Computed values

Gd3GeO5N in Cmc21 by r2SCAN -> theoretical density 7.58 g/cm³, energy above the convex hull of competing phases 48 meV per atom, E_coh 6.42 eV atom⁻¹
Zr3SnC in Pm-3m by r²SCAN+rVV10 -> theoretical density 7.12 g/cm³, energy above the convex hull of competing phases 176 meV per atom, E_coh 6.47 eV atom⁻¹, electronic DOS g(EF) 0.71 per eV per atom
orthorhombic CdZn2O3 in #36 by r2SCAN -> theoretical density 6.15 g/cm³, energy above the convex hull of competing phases 25 meV per atom, E_coh 3.57 eV atom⁻¹
tetragonal Cu2InAlS4 in #82 by r²SCAN+rVV10 -> theoretical density 4.23 g/cm³, energy above the convex hull of competing phases 5 meV per atom, E_coh 4.16 eV atom⁻¹
triclinic SrGeO3 in #2 by r2SCAN -> theoretical density 4.26 g/cm³, energy above the convex hull of competing phases 26 meV per atom, E_coh 5.34 eV atom⁻¹; vs experimental value: SrGeO3 (triclinic, P-1): density 4.47 g/cm³ (direct density measurement)
monoclinic ScNb2Pt6Ni3 in #12 by r2SCAN -> theoretical density 14.93 g/cm³, mean NN distance 2.706 angstrom, unit cell dimension a 9.445 angstrom, cell length b 5.527 angstrom, lattice constant c 6.722 angstrom, angle β between the conventional lattice vectors a and c 90.98 °
cubic MgCu4In in #216 by r2SCAN -> theoretical density 7.656 g/cm³, mean NN distance 2.609 angstrom, unit cell dimension a 6.988 angstrom, mean distance d_avg of the 16 nearest atoms from the Mg site 2.929 angstrom; vs experimental value: a = 7.059 Å (diffraction)
amorphous Ta2O5-Al2O3-ZrO2-HfO2 (26.9 mol% ZrO2, 23.9 mol% HfO2 and 17.2 mol% Al2O3, balance Ta2O5) by r²SCAN+rVV10 (remark: a learned potential made the glass) -> mass per unit volume 6.81 g/cm³
amorphous B2O3-SiO2-Al2O3 (38.7 mol% SiO2 and 8.9 mol% Al2O3, balance B2O3) by r²SCAN+rVV10 (remark: a learned potential made the glass) -> density (d) 2.060 g/cm³, elastic modulus (E) 34.979 GPa, average coordination number of the cations 3.397, average distance between bonded atoms 1.490 angstrom, E_form -2.694 eV atom⁻¹
R-Nb2O5 in C2/m by rev-vdW-DF2 -> theoretical density 4.47 g/cm³, energy above the convex hull of competing phases 21 meV per atom; vs experimental value: Nb2O5 (phase not stated): density 4.47 g/cm³
monoclinic ScHfTi2O4 in #10 by r2SCAN -> theoretical density 7.574 g/cm³, mean NN distance 2.162 angstrom, unit cell dimension a 5.176 angstrom, cell length b 3.034 angstrom, lattice constant c 5.640 angstrom, angle β between the conventional lattice vectors a and c 108.4 °
MgHf2Rh3 in P4/mmm by r2SCAN -> theoretical density 11.5 g/cm³
triclinic CuInAlTe4 in #2 by r²SCAN+rVV10 -> theoretical density 5.49 g/cm³, energy above the convex hull of competing phases 22 meV per atom, E_coh 3.29 eV atom⁻¹
Na4Al4Ge12Si7 in I-43m by r2SCAN -> theoretical density 3.62 g/cm³, energy above the convex hull of competing phases 86 meV per atom, E_coh 3.66 eV atom⁻¹
cubic NbRuBi in #216 by r2SCAN -> theoretical density 10.82 g/cm³, mean NN distance 2.718 angstrom, unit cell dimension a 6.277 angstrom, mean distance d_avg of the 4 nearest atoms from the Bi site 2.718 angstrom
hexagonal diamond Sn, non-spin-polarized by r2SCAN -> theoretical density 5.57 g/cm³, E_coh 3.24 eV atom⁻¹, electronic DOS g(EF) 0.02 per eV per atom; vs experimental value: Sn (I41/amd): cohesive energy 303 kJ/mol, or 3.14 eV per atom (atomisation enthalpy); Sn (white tin (β, body-centred tetragonal), I41/amd): density 7.3 g/cm³